{"compound": "Fe2NiRh", "space_group": "I4/mmm", "method": "r²SCAN", "L*": 81, "a*": 0.00, "b*": -1, "CIELAB chroma C*": 2}
{"compound": "La2NiS4", "space_group": "#69", "method": "PBEsol", "average volume per atom [Å3/atom]": 20}
{"compound": "AgGeF5", "space_group": "#15", "system": "free holes", "method": "r²SCAN+SOC", "remark": "The holes are so heavy that they may hop rather than move in bands, which the calculation assumes", "highest power factor normalised by the relaxation time at 300 K [×10¹⁰ W/(m K² s)]": 3.1, "highest power factor normalised by the relaxation time at 600 K [×10¹⁰ W/(m K² s)]": 2.4, "highest power factor normalised by the relaxation time at 900 K [×10¹⁰ W/(m K² s)]": 1.9}
{"compound": "La6LuScO2", "space_group": "#225", "system": "-1% biaxial strain in the (001) plane", "method": "HSE06", "remark": "without LO-TO splitting", "ω_max(Γ) [cm-1]": 311}
{"compound": "TlSrFeCl5", "space_group": "C2/c", "method": "r²SCAN+U+rVV10", "distance between the nearest iron and chlorine atoms [Å]": 2.33, "distance between the nearest strontium and chlorine atoms [Å]": 2.77, "distance between the nearest thallium and chlorine atoms [Å]": 3.00}
{"compound": "LiSrCaMg2AlN4", "space_group": "P2/m", "method": "an estimate of Ce³⁺'s light (r²SCAN+U ΔSCF and a learned potential's force constants)", "estimated Ce³⁺ Stokes shift [eV]": 0.21, "estimated FWHM of each of the two Ce³⁺ emission bands at 300 K [meV]": 194}
{"compound": "Lu2O2S", "space_group": "P-3m1", "system": "electrons", "method": "r²SCAN+SOC", "highest power factor normalised by the relaxation time at 300 K [×10¹⁰ W/(m K² s)]": 9.4, "highest power factor normalised by the relaxation time at 600 K [×10¹⁰ W/(m K² s)]": 26, "highest power factor normalised by the relaxation time at 900 K [×10¹⁰ W/(m K² s)]": 48}
{"compound": "pyrochlore Gd2Hf2O7", "method": "HSE06", "calculated E_g (direct) [eV]": 5.04}
{"compound": "ScAgSb2", "space_group": "#129", "method": "r²SCAN", "imaginary part of the interband dielectric function at 3 eV": 16, "imaginary part of the interband dielectric function at 5 eV": 8.5}
{"compound": "Mg3NiPd2", "space_group": "P-3m1", "method": "r²SCAN", "spin polarisation P(E_F) [%]": -12}
{"compound": "ZnGa2GeN4", "space_group": "#31", "system": "temperature: 300, mass of: Ga, mass: 27.0", "method": "Boltzmann equation in r²SCAN, with Ga's mass set to 27", "κ_l,avg (300 K, BTE, r2SCAN, mass of one element modified) [W/(m K)]": 70.60, "largest eigenvalue of κ_lat (r2SCAN, phonon BTE, T = 300 K, one element's mass altered) [W/(m K)]": 75.79, "lattice thermal conductivity along the least conductive direction at 300 K (BTE, r2SCAN, one element's atomic mass modified) [W/(m K)]": 63.25, "lattice thermal conductivity anisotropy κ_max/κ_min at 300 K with one element's mass changed (BTE, r2SCAN)": 1.20, "direction-averaged κ_L at 300 K without isotope scattering (r2SCAN phonon BTE, modified atomic mass for one element) [W/(m K)]": 75.74, "average phonon linewidth-to-frequency ratio at 300 K from the r2SCAN Boltzmann transport equation with the mass of one element modified [%]": 0.50}
{"compound": "Ba2MgSb2", "space_group": "#72", "method": "r²SCAN+rVV10 and r²SCAN", "electron Fröhlich parameter α_e": 1.10, "electron-polaron binding energy E_b [meV]": 19, "electron polaron mass [mₑ]": 0.48, "valence-band Fröhlich constant": 1.05, "hole-polaron binding energy E_b [meV]": 18, "polaron mass for holes [mₑ]": 0.46}